ordered BaGa₀.₅Al₀.₅ [R3m, no. 160] by LDA → shear modulus (VRH average) 8.22 GPa, VRH Young's modulus 22.11 GPa, elastic stiffness constant C11 63.06 GPa, elastic stiffness constant C12 18.31 GPa, elastic stiffness constant C13 6.77 GPa, elastic stiffness constant C33 35.32 GPa
4H-silicon carbide [P6₃mc, no. 186], hole-type charge carriers by HSE06 + SOC → 300 K Seebeck coefficient when doped to 1e+18 carriers per cubic centimeter 603 uV/K, 300 K Seebeck coefficient when doped to 1e+19 carriers per cubic centimeter 405 uV/K, 300 K Seebeck coefficient when doped to 1e+20 carriers per cubic centimeter 214 uV/K, 300 K Seebeck coefficient when doped to 1e+21 carriers per cubic centimeter 67 uV/K
TaNbSn4 [I422] by r²SCAN → E_f 0.0 eV atom⁻¹
wurtzite cadmium oxide, [11̄00] axis strained uniaxially by +1% by MACE-MPA-0 (machine-learned potential) (remark: without LO-TO splitting) → highest-frequency Γ mode without LO–TO splitting 417 1/cm; vs expt.: unstrained CdO (rocksalt, Fm-3m): highest zone-centre phonon = 262 cm⁻¹ (infrared measurements)
Ce2UN3 [Immm] by r²SCAN → computed band gap Eg 0.0 eV
MnZn₃Se₄ [I4̄2m, no. 121] by r²SCAN → energy above the hull (EAH) 12 meV per atom, cohesive energy 3.08 eV atom⁻¹, D_calc 5.04 g/cm³
Bi₆AuPd [R3̄, no. 148] by r²SCAN+rVV10 → Pd 4d projected DOS at the Fermi level (states/eV per Pd atom) 0.13, Au 5d projected DOS at the Fermi level (states/eV per Au atom) 0.062, Bi 6s projected DOS at the Fermi level (states/eV per Bi atom) 0.029, Bi 6p projected DOS at the Fermi level (states/eV per Bi atom) 0.48
NpTe₃ [Cmcm, no. 63] by r²SCAN+rVV10 → density of states at the Fermi level with spin-orbit coupling 0.36 per eV per atom
Sn₃Nb [Imm2, no. 44] by r²SCAN → density of states at the Fermi level 0.40 per eV per atom
SnHf₂Se₆ [P3̄1m, no. 162], two-dimensional crystal, 2-layer slab by rVV10 → cleavage energy Ecl 0.4 J m-2
Sr₂LiIO₆ [C2/m, no. 12] by r²SCAN → mh* along b 1.7 mₑ, hole band mass in a direction inclined at 3° to [001] 2.0 mₑ, hole eff. mass (3° from bc-plane normal) 3.7 mₑ
Sn₃Ba₅(101) [I4/mcm, no. 140], Ba-terminated, with Sn, Ba, Sn, Ba and Sn beneath by r²SCAN → vacuum work function 2.8 eV
Al₄Ir₄Sr₃ [I4̄3m, no. 217] by r²SCAN (remark: metallic, and in good metals electrons carry most of the heat) → bulk-to-shear modulus ratio 2.39, vl 4.46 km/s, transverse sound velocity 2.31 km/s, mean sound speed 2.59 km/s, θ_Debye 278 K, lower limit of lattice thermal conductivity 0.66 W/m-K
Sc12C5S [C2/m] by r²SCAN → bare plasma frequency ωpl 1.49 eV, rms band velocity at the Fermi level 1.97 ×10⁵ m/s, interconnect figure of merit ρλ 48.6 ×10⁻¹⁶ Ω m², minimum unscreened plasma frequency 0.68 eV, Drude plasma energy (maximum over directions) 1.78 eV, electrical resistivity times electron mean free path (ρ·λ) for transport along the best axis 35.0 ×10⁻¹⁶ Ω m²
BaPdAu11 [C2/m] by r²SCAN → density of states at the Fermi level with spin-orbit coupling 0.29 per eV per atom
W2Se3S [P-6m2], holes by HSE06 + SOC → 600 K Seebeck coefficient when doped to 1e+18 carriers per cubic centimeter 585 uV/K, 600 K Seebeck coefficient when doped to 1e+19 carriers per cubic centimeter 390 uV/K, 600 K Seebeck coefficient when doped to 1e+20 carriers per cubic centimeter 200 uV/K, 600 K Seebeck coefficient when doped to 1e+21 carriers per cubic centimeter 55 uV/K
SnIrY₃ [Cmcm, no. 63] by r²SCAN → E_f -0.8 eV atom⁻¹
Rh₂CeB₂C [I4/mmm, no. 139] by r²SCAN → max. atomic-sphere spin moment ms 0.55 μB
PtLa₈Ge₅ [I4̄, no. 82] by r²SCAN → density of states at the Fermi level with spin-orbit coupling 0.28 per eV per atom
KTaO3 [Pm-3m] by r²SCAN (remark: has imaginary modes; without LO-TO splitting) → highest-frequency Γ mode without LO–TO splitting 531 1/cm; vs expt.: highest zone-centre phonon = 543 cm⁻¹ (powder, 300 K, infrared reflectivity)
GaAu₈Mn₂ [C2/m, no. 12] by r²SCAN → density of states at the Fermi level 0.28 per eV per atom
Ti4NiAu [P4/mmm] by r²SCAN + SOC → μ_orb of Ni (spins ∥ c) 0.008 μB
Ga4InSb5 [Imm2] by PET-OMAD-S (machine-learned potential) → lowest optical-branch frequency at the BZ center (negative for an imaginary mode) 37.18 1/cm
BaPu2O4 [Fd-3m] by r²SCAN+U → μ_Pu 4.43 μB, μ_O -0.04 μB